Computed values

Compound & Space group & System & experiment & Theory & Remark & Result \\
\hline
magnesium tetraphosphide & P21/c, #14 & under 2.5 GPa pressure & - & PET-MAD-S 1.6 (machine-learned potential) & - & average κL at 300 K 9.867 W/(m·K); isotopically pure lattice thermal conductivity κ_pure at 300 K, averaged over x, y and z 9.965 W/(m·K) \\
ordered Mg0.5Zn0.5O & P4/nmm, #129 & +1.5% [100] uniaxial strain & - & r2SCAN meta-GGA & - & average κL at 300 K 13.78 W/(m·K); lattice thermal conductivity perpendicular to the c axis at 300 K 15.06 W/(m·K); phonon thermal conductivity along the c-axis at 300 K 11.23 W/(m·K); isotopically pure lattice thermal conductivity κ_pure at 300 K, averaged over x, y and z 14.00 W/(m·K) \\
BeZnS2 & P-4m2, #115 & - & - & r2SCAN meta-GGA & - & average κL at 300 K 28.39 W/(m·K); lattice thermal conductivity perpendicular to the c axis at 300 K 31.75 W/(m·K); phonon thermal conductivity along the c-axis at 300 K 21.67 W/(m·K); isotopically pure lattice thermal conductivity κ_pure at 300 K, averaged over x, y and z 31.13 W/(m·K) \\
indium(II) selenide & Pnnm, #58 & - & InSe (R3m): thermal conductivity 8.5 W/(m K) (in the basal plane, 295 K, beam-offset time-domain thermoreflectance) & GGA-PBEsol & doubtful: it relaxed to a cell whose proportions differ from the given one's by over 8% & average κL at 300 K 2.494 W/(m·K); isotopically pure lattice thermal conductivity κ_pure at 300 K, averaged over x, y and z 2.515 W/(m·K) \\
In2GaN3 & P-3m1, #164 & under 10 GPa pressure & - & PET-MAD-S 1.6 (machine-learned potential) & - & average κL at 300 K 8.875 W/(m·K); lattice thermal conductivity perpendicular to the c axis at 300 K 8.223 W/(m·K); phonon thermal conductivity along the c-axis at 300 K 10.18 W/(m·K); isotopically pure lattice thermal conductivity κ_pure at 300 K, averaged over x, y and z 8.899 W/(m·K) \\
GaAl2P2As & I-4m2, #119 & +3% [110] uniaxial strain & - & PET-MAD-S 1.6 (machine-learned potential) & - & average κL at 300 K 42.32 W/(m·K); lattice thermal conductivity perpendicular to the c axis at 300 K 49.07 W/(m·K); isotopically pure lattice thermal conductivity κ_pure at 300 K, averaged over x, y and z 43.42 W/(m·K) \\
carborundum & Imm2, #44 & - & SiC (α, P63mc): thermal conductivity 490 W/(m K) (300 K) & PET-OMat-S (machine-learned potential) & - & average κL at 300 K 218.7 W/(m·K); isotopically pure lattice thermal conductivity κ_pure at 300 K, averaged over x, y and z 236.7 W/(m·K) \\
inverse spinel dizinc stannate & Imma, #74 & - & - & PET-OMat-S (machine-learned potential) & - & average κL at 300 K 9.239 W/(m·K); isotopically pure lattice thermal conductivity κ_pure at 300 K, averaged over x, y and z 9.406 W/(m·K) \\